At the r²SCAN level, MoAs [P-6m2] shows a cell volume per atom of 16.1 Å³/atom. According to GGA-PBEsol, Tb5Al3 [P6_3/mcm] has a cell volume per atom of 25.9 Å³/atom. According to MS0, Al4N3P [P-43m] (biaxial ε_∥ = +1.5%, (001) plane) has a cell volume per atom of 12.8 Å³/atom. According to r²SCAN, Rb2Ge4O7 [P-3m1] has a cell volume per atom of 17.2 Å³/atom. At the r²SCAN level, VCrAs4 [Cm] shows a cell volume per atom of 16.1 Å³/atom. According to r²SCAN+rVV10, FeNbS5 [P2_1/m] has a cell volume per atom of 19.0 Å³/atom. According to r²SCAN+U, Ni5(Se2O5)2(HSeO3)2Cl4 [C2/c] has a cell volume per atom of 15.7 Å³/atom. At the HSE06 level, Ca2CuSi [Fm-3m] shows a cell volume per atom of 22.7 Å³/atom. According to r²SCAN+U+rVV10, Tl2VBr5Cl [I4mm] has a cell volume per atom of 28.5 Å³/atom. At the r²SCAN level, Rb2TaOF5 [I4mm] shows a cell volume per atom of 18.9 Å³/atom. According to r²SCAN, Pt3Ga2As [Pnma] has a cell volume per atom of 16.3 Å³/atom. At the r²SCAN+rVV10 level, GeSb2Te4 [C2/m] shows a cell volume per atom of 31.7 Å³/atom. At the GGA-PBEsol level, SnGe2SeS2 [Cm] shows a cell volume per atom of 21.6 Å³/atom. According to r²SCAN+rVV10, K [Im-3m] (biaxial ε_∥ = -2%, (001) plane) has a cell volume per atom of 73.8 Å³/atom. In experiments on unstrained K (Im-3m), the volume is 71.77 Å³/atom (66 K, diffraction). At the vdW-DF3-opt1 level, B2Br3I3 [Pm] (pressure: 8 GPa) shows a cell volume per atom of 23.9 Å³/atom. According to r²SCAN+rVV10, Tl2MgU2Se6 [C2/m] has a cell volume per atom of 30.2 Å³/atom. According to HSE06, AgS2 [Pa-3] has a cell volume per atom of 20.0 Å³/atom. At the r²SCAN level, YbP5 [P2_1/m] shows a cell volume per atom of 20.1 Å³/atom. At the r²SCAN+rVV10 level, V3MoS8 [Cm] shows a cell volume per atom of 17.6 Å³/atom. According to r²SCAN, YbCmV2O8 [I-4m2] has a cell volume per atom of 13.6 Å³/atom. At the r²SCAN level, Ba2Mg6Al [C2/m] shows a cell volume per atom of 29.7 Å³/atom. According to r²SCAN, NaB13C2 [Imma] has a cell volume per atom of 7.8 Å³/atom. At the GGA-PBEsol level, Be2HgSSe2 [Cmc2_1] shows a cell volume per atom of 19.0 Å³/atom. At the r²SCAN level, TmHO [F-43m] shows a cell volume per atom of 11.5 Å³/atom. According to r²SCAN, Ir2O3F [Amm2] has a cell volume per atom of 11.2 Å³/atom. According to r²SCAN, YScIr2 [Cmmm] has a cell volume per atom of 18.3 Å³/atom. According to PET-OMAD-S (machine-learned potential), MoGe2 [P6222] has a cell volume per atom of 14.8 Å³/atom. Measurements on MoGe2 (Pnma) find a volume of 15.65 Å³/atom (diffraction). At the r²SCAN level, chalcopyrite CdGeP2 [I-42d] (+0.5% biaxial strain in the (001) plane) shows a cell volume per atom of 22.6 Å³/atom. In experiments on unstrained CdGeP2 (I-42d), the volume is 22.15 Å³/atom (diffraction). At the r²SCAN+rVV10 level, Au2SiS3 [Pnnm] shows a cell volume per atom of 22.5 Å³/atom. At the r²SCAN level, Cs2Sb3O8 [C2/m] shows a cell volume per atom of 18.7 Å³/atom. At the HSE06 level, Rb2CuBr7 [I4/mmm] shows a cell volume per atom of 35.8 Å³/atom. According to r²SCAN, EuIn2O4I [P4/mmm] has a cell volume per atom of 17.7 Å³/atom.